| Compound | Symmetry | System | Theory | Remark | Result | lab value |
|---|---|---|---|---|---|---|
| Ni2CoAg | Imm2, #44 | - | PBEsol+DMFT | - | electronic heat capacity coefficient γ 115.36 mJ/(mol K²) | - |
| TiCo3 | I4/mmm | - | PBEsol+DMFT | - | electronic heat capacity coefficient γ 26.136 mJ/(mol K²) | - |
| Al3Ta2Y4C3 | C2/c, #15 | - | r²SCAN | - | energy above hull 70 meV/atom; cohesive energy 6.04 eV/atom; states at Fermi level 0.33 per eV per atom; unenhanced Sommerfeld coefficient 9.4 mJ/(mol K²); density 6.23 g/cm³; formation energy with spin-orbit coupling -0.536 eV/atom | - |
| PaCeLi2Se4 | P2/m, #10 | - | r²SCAN | - | energy above hull 40 meV/atom; cohesive energy 4.64 eV/atom; states at Fermi level 0.26 per eV per atom; unenhanced Sommerfeld coefficient 4.88 mJ/(mol K²); density 5.91 g/cm³; formation energy with spin-orbit coupling -1.688 eV/atom | - |
| NiFeHf4P2 | Pm, #6 | - | r²SCAN | - | energy above hull 57 meV/atom; cohesive energy 6.10 eV/atom; states at Fermi level 0.53 per eV per atom; unenhanced Sommerfeld coefficient 9.92 mJ/(mol K²); density 11.36 g/cm³; formation energy with spin-orbit coupling -0.907 eV/atom | - |
| BaO | P63/mmc | - | PET-OMAD-S (machine-learned potential) | - | lowest optical phonon at the zone centre (negative if imaginary) 73.03 cm⁻¹; mean linear thermal expansion coefficient at 300 K 10.27 10⁻⁶/K; thermal expansion coefficient across the c axis at 300 K 6.610 10⁻⁶/K; thermal expansion coefficient along the c axis at 300 K 17.59 10⁻⁶/K; mean Grüneisen parameter at 300 K 1.158; heat capacity at constant pressure at 300 K 46.82 J/(mol K) | BaO (B1, Fm-3m): linear thermal expansion coefficient = 17.8 10⁻⁶/K (293 to 1148 K); BaO (Fm-3m): linear thermal expansion coefficient = 12.8 10⁻⁶/K, Grüneisen parameter = 1.56, heat capacity = 47.3 J/(mol K) (298.15 K, evaluated compilation); BaO (NaCl type, Fm-3m): linear thermal expansion coefficient = 12.8 10⁻⁶/K (mean coefficient on heating, labelled alpha-1000) |
| amorphous Zr63Al22Cu15 | - | - | r²SCAN | a learned potential made the glass | vibrational entropy at 300 K 4.20 k_B per atom; zero-point energy 30.5 meV/atom | - |
| FeNi5Pt6 | Cmmm | - | r²SCAN | - | energy above hull 0.0 meV/atom; cohesive energy 5.36 eV/atom; states at Fermi level 0.83 per eV per atom; unenhanced Sommerfeld coefficient 23.4 mJ/(mol K²); density 15.87 g/cm³; formation energy with spin-orbit coupling -0.181 eV/atom | - |
| PrSc3(BO3)4 | C2/c | - | r²SCAN | - | isochoric heat capacity (50 K) 38 J/(mol K); isochoric heat capacity (100 K) 120 J/(mol K); isochoric heat capacity (200 K) 244 J/(mol K); isochoric heat capacity (298 K) 316 J/(mol K); isochoric heat capacity (600 K) 424 J/(mol K); isochoric heat capacity (1000 K) 466 J/(mol K) | - |
| SnNi5S2 | I4/mmm, #139 | - | PBEsol+DMFT | - | electronic heat capacity coefficient γ 19.944 mJ/(mol K²) | - |
| Y4CaS7 | Cm, #8 | - | r²SCAN | - | vibrational entropy (50 K) 32 J/(mol K); vibrational entropy (100 K) 110 J/(mol K); vibrational entropy (200 K) 258 J/(mol K); vibrational entropy (298 K) 362 J/(mol K); vibrational entropy (600 K) 563 J/(mol K); vibrational entropy (1000 K) 714 J/(mol K) | - |
| MnGe2Te4 | R-3m | - | r2SCAN+rVV10 | - | isochoric heat capacity (50 K) 83.3 J/(mol K); isochoric heat capacity (100 K) 137.2 J/(mol K); isochoric heat capacity (200 K) 163.1 J/(mol K); isochoric heat capacity (298 K) 169.4 J/(mol K); isochoric heat capacity (600 K) 173.6 J/(mol K); isochoric heat capacity (1000 K) 174.3 J/(mol K) | - |
| Ag2Ca2Sr | I4/mmm, #139 | - | r²SCAN | - | energy above hull 83 meV/atom; cohesive energy 2.52 eV/atom; states at Fermi level 0.62 per eV per atom; unenhanced Sommerfeld coefficient 7.30 mJ/(mol K²); density 4.00 g/cm³ | - |
| Sc4GeC2 | Cmcm, #63 | - | r²SCAN | - | energy above hull 40 meV/atom; cohesive energy 5.77 eV/atom; states at Fermi level 0.24 per eV per atom; unenhanced Sommerfeld coefficient 3.92 mJ/(mol K²); density 4.03 g/cm³ | - |
| Ag2SrSiSe4 | I222, #23 | - | r2SCAN+rVV10 | - | vibrational entropy (50 K) 65.6 J/(mol K); vibrational entropy (100 K) 148.0 J/(mol K); vibrational entropy (200 K) 260.0 J/(mol K); vibrational entropy (298 K) 332.8 J/(mol K); vibrational entropy (600 K) 468.0 J/(mol K); vibrational entropy (1000 K) 568.8 J/(mol K) | - |
| Ni4Pt | I4/m, #87 | uniaxial [110] strain of -3% | PBEsol+DMFT | - | electronic heat capacity coefficient γ 71.80 mJ/(mol K²) | - |
| Rh3HfGe2 | P6_3/mmc, #194 | - | r²SCAN | - | energy above hull 9 meV/atom; cohesive energy 5.86 eV/atom; states at Fermi level 0.26 per eV per atom; unenhanced Sommerfeld coefficient 3.66 mJ/(mol K²); density 11.56 g/cm³; formation energy with spin-orbit coupling -0.784 eV/atom | - |
| Sn4Pd | Ccce, #68 | - | a learned potential, harmonic, at constant volume, without any electrons' part, on a structure that the potential relaxed and DFT didn't | - | harmonic heat capacity at 298 K by a learned potential 122.0 J/(mol K) | - |
| Hf | P6_3/mmc, #194 | - | r²SCAN | - | superconducting gap 0.71 meV; gap spread 49 %; London penetration depth 60 nm; coherence length 64 nm; Sommerfeld coefficient with phonon enhancement 4.8 mJ/(K² mol of formula units); states of both spins at Fermi level 1.12 per eV per atom | Hf (hex, P63/mmc): Sommerfeld coefficient = 2.16 mJ/(mol K²) |
| Y3AsP2 | I4/mmm, #139 | - | r²SCAN | - | energy above hull 6 meV/atom; cohesive energy 5.51 eV/atom; states at Fermi level 0.08 per eV per atom; unenhanced Sommerfeld coefficient 1.08 mJ/(mol K²); density 4.75 g/cm³ | - |
| Al3Pd4Y2 | Cmce, #64 | - | r²SCAN | - | energy above hull 6 meV/atom; cohesive energy 4.88 eV/atom; states at Fermi level 0.49 per eV per atom; unenhanced Sommerfeld coefficient 10.44 mJ/(mol K²); density 7.06 g/cm³ | - |
| SrNi2Sb2 | I4/mmm | - | PBEsol+DMFT | - | electronic heat capacity coefficient γ 6.455 mJ/(mol K²) | - |
| ScRbHBP2O9 | P-1, #2 | - | r²SCAN | - | isochoric heat capacity (50 K) 39 J/(mol K); isochoric heat capacity (100 K) 92 J/(mol K); isochoric heat capacity (200 K) 172 J/(mol K); isochoric heat capacity (298 K) 226 J/(mol K); isochoric heat capacity (600 K) 309 J/(mol K); isochoric heat capacity (1000 K) 344 J/(mol K) | - |
| Ni2Au2TeO6 | C2/m, #12 | lattice parameters set to Ag2Ni2TeO6 values | PBEsol+DMFT | - | electronic heat capacity coefficient γ 25.53 mJ/(mol K²) | - |